{"formula": "Ti2ZnIn", "sg": "P4/mmm", "xc": "DFT (r2SCAN)", "largest spin moment within a sphere [μB]": 0.99, "best other order less best altermagnet [meV per magnetic atom]": -106}
{"formula": "Cu3Mo2O9", "sg": "P-1", "xc": "DFT (r2SCAN)", "largest spin moment within a sphere [μB]": 0.65, "experiment": "Cu3Mo2O9 (monoclinic P2_1/m, P21/m): ordered moment = 0.5 μB (for Cu, 1.6 K, neutron powder diffraction)"}
{"formula": "Ta5VMn4", "sg": "P4/mmm", "xc": "DFT (r2SCAN)", "largest spin moment within a sphere [μB]": 0.69}
{"formula": "Ba3SrIr2O9", "sg": "C2/c", "xc": "DFT (r2SCAN)", "largest spin moment within a sphere [μB]": 0.35, "best other order less best altermagnet [meV per magnetic atom]": -15}